* CuMgF₅ (space group C2/c): r²SCAN separation of the two highest valence bands in the VBM spin channel 0.00 eV
* Hf₀.₇₄Mg₀.₁₉Al₀.₀₇Ox glass: r²SCAN+rVV10 (remark: a learned potential made the glass; this method failed its lab check; its conductivities tend to be low) thermal conductivity at 300 K from Allen-Feldman theory 0.852 W/m·K, thermal diffusivity at 300 K 0.327 mm²/s
* ordered RbSr₀.₅Ca₀.₅Br₃ (space group P2₁/c): r²SCAN+rVV10 electron effective mass along the b axis 0.35 m₀, electron effective mass perpendicular to that direction 0.37 m₀
* NiGe(001) grown on SnO(001): r²SCAN+rVV10 (remark: this method failed a lab check: work of separation) ideal work of separation 0.79 J/m^2
* BaSrPd2 (space group Amm2): r²SCAN Ba-site V_zz -2.47 ×10²¹ V/m², Ba-site field-gradient asymmetry parameter 0.80, Ba quadrupolar coupling constant C_Q (absolute value) 14.1 MHz, highest Ba NQR frequency 7.77 MHz, Sr-site V_zz -3.24 ×10²¹ V/m², Sr-site field-gradient asymmetry parameter 0.16
* NH4Mg(HSO4)(SO4)·2H2O (space group P-1): r²SCAN+rVV10 N-site V_zz -0.70 ×10²¹ V/m², N-site field-gradient asymmetry parameter 0.72, N quadrupolar coupling constant C_Q (absolute value) 0.344 MHz, highest N NQR frequency 0.321 MHz, Mg-site V_zz 0.37 ×10²¹ V/m², Mg-site field-gradient asymmetry parameter 0.42
* CaCu₉Al₄ (space group I4/mcm): r²SCAN free-carrier plasma energy without interband screening 4.54 eV, minimum unscreened plasma energy over polarizations 4.20 eV, energy of the lowest plasmon mode 13.37 eV, −ε′/ε″ (633 nm) 0.99, total solar absorptance of an opaque surface 26 %, T_vis of a 10 nm film 34 %
* Lu₂InSn₃O₆ (space group C2/m): PBEsol DOS near E_F (about ±0.4 eV) 0.132 states/eV per atom, Voigt–Reuss–Hill shear modulus 46.11 GPa, Young's modulus (Voigt–Reuss–Hill average) 121.9 GPa, isotropic Poisson ratio (VRH) 0.322, aggregate compressional wave velocity V_P 4.737 km/s, v_t (polycrystal) 2.429 km/s
* ordered Hg₀.₅Cd₀.₅Te (space group P4̄m2), N replacing Te, in the growth environment that most promotes this defect: r²SCAN+rVV10 with HSE06 band edges energy of formation for net charge +1 with the electron chemical potential at the VBM 4.47 eV, energy of formation for net charge 0 with the electron chemical potential at the VBM 4.16 eV, energy of formation for net charge -1 with the electron chemical potential at the VBM 4.18 eV
* CuPdBr4 (space group C2/m): r²SCAN+rVV10 shortest Cu–Br distance 2.41 Å, shortest Pd–Br distance 2.45 Å
* ZnIn₆Sn₂ (space group C2/m): r²SCAN shortest Zn–Sn distance 2.86 Å, shortest Zn–In distance 3.23 Å, shortest In–Sn distance 3.25 Å, distance between nearest indium atoms 3.26 Å
* La₂MnNiO₆ (space group P2₁/c), neutral vacancy on the O sublattice (site 1 of 3), 40-site supercell: HSE06 theoretical largest eigenvalue gap in the neighborhood of the Fermi level 1.377 eV, theoretical energy gap between occupied and unoccupied states 1.377 eV, net spin magnetisation per cell 20 Bohr magnetons, max. atomic spin moment m_s 3.336 Bohr magnetons [expt.: La2MnNiO6 (P21/c): optical gap = 1.42 eV (assuming direct allowed transitions, at an unstated temperature, from a Tauc plot of absorption, on a polycrystal)]
* TaAl₁₄ (space group P4₂/mnm): r²SCAN free-carrier plasma energy without interband screening 4.78 eV, minimum unscreened plasma energy over polarizations 4.16 eV, energy of the lowest plasmon mode 16.49 eV, −ε′/ε″ (633 nm) 0.67, total solar absorptance of an opaque surface 21 %, T_vis of a 10 nm film 8 %
* La₂AuAs₂O (space group C2/m): r²SCAN mean net atomic charge of La from Bader analysis 1.84 e, mean net atomic charge of Au from Bader analysis -0.58 e, mean net atomic charge of As from Bader analysis -0.88 e, mean net atomic charge of O from Bader analysis -1.36 e
* film of NaBr(100) on ZnTe(110): r²SCAN+rVV10 with HSE06 band edges valence band discontinuity ΔE_v (positive if higher in NaBr) -2.26 eV, conduction band discontinuity ΔE_c (positive if higher in NaBr) 1.05 eV
* Mg5SSe4 (space group Immm), (010) surface, 5.4 Å film: sX-LDA theoretical band gap 2.8 eV
* TaNiSi (space group F4̄3m), ε_biax = -2% in the (001) plane: r²SCAN V/N 15 Å³/atom
* BaTm₂S₄ (space group Pnma): r²SCAN+rVV10 and r²SCAN electron Fröhlich coupling constant 1.49, stabilisation energy of the electron polaron 56 meV, electron-polaron mass m_pol 0.64 m₀, Fröhlich coupling constant α for holes 2.18, E_b (hole polaron) 83 meV, polaron mass for holes 1.7 m₀
* ordered Hg₀.₇₅Zn₀.₂₅S (space group P4̄3m), holes in the valence band: r²SCAN with spin–orbit coupling (remark: The undoped crystal's own electrons and holes change the coefficient by 10 μV/K or more up to 10¹⁹ per cm³ at 600 K and up to 10¹⁹ at 900 K, and the second set's often at heavier doping and lower temperature too. Those values, of which some even have their sign reversed, hang on the gap, and on giving electrons and holes the same relaxation time. r2SCAN usually makes a gap too narrow. HSE06 gives these bands a gap of 1.04 eV) Seebeck coefficient at 300 K and a carrier concentration of 1e+18 cm⁻³ 603 uV/K, Seebeck coefficient at 300 K and a carrier concentration of 1e+19 cm⁻³ 406 uV/K, Seebeck coefficient at 300 K and a carrier concentration of 1e+20 cm⁻³ 216 uV/K, Seebeck coefficient at 300 K and a carrier concentration of 1e+21 cm⁻³ 67 uV/K
* Ir₂P(110) grown on c-BN(110): r²SCAN+rVV10 (remark: this method failed a lab check: work of separation) ideal work of separation 1.34 J/m^2
* Y₂AuMg (space group Fm3̄m): PET-OMat-S (machine-learned potential) formation enthalpy -0.4 eV atom⁻¹
* HfCrGe (space group Pnma): r²SCAN Hf-site V_zz 2.41 ×10²¹ V/m², Hf-site field-gradient asymmetry parameter 0.86, Hf quadrupolar coupling constant C_Q (absolute value) 196 MHz, highest Hf NQR frequency 38.7 MHz, Cr-site V_zz -0.67 ×10²¹ V/m², Cr-site field-gradient asymmetry parameter 0.16
* Ca₈Mn₆Ti₂O₂₃ (space group Pmm2): r²SCAN+U N_3d(E_F) of Ca in states/(eV·Ca atom) 0.001, N_3d(E_F) of Mn in states/(eV·Mn atom) 0.14, N_3d(E_F) of Ti in states/(eV·Ti atom) 0.002, N_2p(E_F) of O in states/(eV·O atom) 0.016
* Ge–Si–Te glass (22 at.% Ge, 14 at.% Si and 64 at.% Te): r²SCAN with HSE06's shift (remark: a learned potential made the glass) index of refraction at 1550 nm 3.585
* La₂CoAg (space group P2₁/m): r²SCAN distance between nearest silver atoms 2.87 Å, shortest La–Co distance 2.90 Å
* Zn₆Sb (space group P4/mmm): r²SCAN absorption cross section per unit volume of a small sphere in water from 400 to 700 nm 11 μm²/μm³, absorption cross section per unit volume of a small sphere in water from 700 to 1350 nm 2.0 μm²/μm³
* tungsten sulfoselenide (space group P6̄m2), holes in the valence band: HSE06 with spin–orbit coupling Seebeck coefficient at 300 K and a carrier concentration of 1e+18 cm⁻³ 462 uV/K, Seebeck coefficient at 300 K and a carrier concentration of 1e+19 cm⁻³ 265 uV/K, Seebeck coefficient at 300 K and a carrier concentration of 1e+20 cm⁻³ 89 uV/K, Seebeck coefficient at 300 K and a carrier concentration of 1e+21 cm⁻³ 21 uV/K
* RbK₂GdCr₂O₈ (space group C2): r²SCAN+U (remark: has imaginary modes) maximum imaginary frequency in the phonon spectrum (given as negative) -18 1/cm, highest lattice vibrational frequency 984 1/cm, highest LO phonon frequency at Γ 977 1/cm
* Sn(110) grown on MgPd(100), fit 3: r²SCAN+rVV10 ideal work of separation 2.74 J/m^2, closest atomic contact across the interface 2.66 Å, ΔΦ (Sn relative to MgPd) -0.00322 eV
* ordered AgMgInTe₀.₅Se₂.₅ (space group P1): mBJ theoretical band gap 1.1 eV
* LaMgAgAu (space group F4̄3m): r²SCAN DOS at E_F 0.89 per eV per atom
* nickel polonide (space group P6₃/mmc): r²SCAN unscreened plasma frequency 6.14 eV, v_F,rms 6.71 ×10⁵ m/s, ρ_0 × λ 9.27 ×10⁻¹⁶ Ω m², minimum plasma energy ħω_p 5.94 eV, largest principal plasma frequency 6.53 eV, best-axis ρλ 7.83 ×10⁻¹⁶ Ω m²